Calculated properties

At the r2SCAN level, the (02$\bar{2}$1) face of KIrF$_{6}$ (potassium hexafluoroiridate(V)) (R$\bar{3}$) (outermost layer F, subsurface half a layer of K and F) shows a change in distance of the outermost F atoms from the slab midplane on relaxation of 0.06 Å.

According to r2SCAN+rVV10, C$_{16}$H$_{10}$BrNO$_{2}$ (P$\bar{1}$) has a nearest-neighbour C–H distance of 1.08 Å, a nearest-neighbour C–O distance of 1.21 Å, a smallest carbon–carbon separation d$_{min}$ of 1.34 Å, a nearest-neighbour C–N distance of 1.41 Å and a nearest-neighbour C–Br distance of 1.87 Å.

At the r2SCAN level, Cu$_{2}$(SeO$_{3}$)$_{2}$·H$_{2}$O (P2$_{1}$/c) shows a calculated smallest valence-to-conduction band separation at the same k-point of 1.13 eV.

At the PBEsol+U+SOC level, a Sc$_{\mathrm{Np}}$ center in a sheet of NpSeO$_{5}$ (on 1 of 4 sublattice sites) shows an ionization potential (IP) of 7.49 eV.

At the HSE06 level, Pb4CdTe3Se2 (C2/m) shows a m$_{e}$* of 0.18 mₑ.

At the r2SCAN level, VCoRhPt (Pmmm) shows a J$_{s}$ of 0.17 T and a spin polarization at E$_{F}$ of -85 %.

In the lab, KBe2(BO3)F2 (R32) shows an optical gap of 9.7 eV (7 K, lowest). According to HSE06, KBe$_{2}$(BO$_{3}$)F$_{2}$ (potassium beryllium fluoroborate) (R$\bar{3}$c) has a calculated smallest valence-to-conduction band separation at the same k-point of 8.13 eV.

According to HSE06, a V$_{\mathrm{Ta}}$ center in LiTaO$_{2}$ (P6$_{3}$/mmc) has an E(+/0) - E$_{VBM}$ of 0.43 eV, an E$_{CBM}$ - E(+/0) of 2.26 eV, an E(0/-) - E$_{VBM}$ of 0.80 eV, an E$_{CBM}$ - E(0/-) of 1.89 eV, an E(-/2-) - E$_{VBM}$ of 1.17 eV and an E$_{CBM}$ - E(-/2-) of 1.53 eV.

At the r2SCAN level, Fe$_{2}$PtGa (F$\bar{4}$3m) shows a formation energy of -0.31 eV per atom.

According to r2SCAN+rVV10, GaSnTaS$_{5}$ (P1) has a cell volume per atom of 22.1 Å³/atom.

According to HSE06, KRaCl3 (R-3) has a calculated smallest valence-to-conduction band separation at the same k-point of 6.21 eV, a calculated band gap in the presence of spin-orbit coupling of 6.13 eV and a calculated E$_{g}$^dir (with SOC) of 6.16 eV.

According to r2SCAN, CoNi$_{2}$Zn$_{4}$ (I4/mmm) has a largest on-site spin moment (sphere-integrated) of 0.96 Bohr magnetons.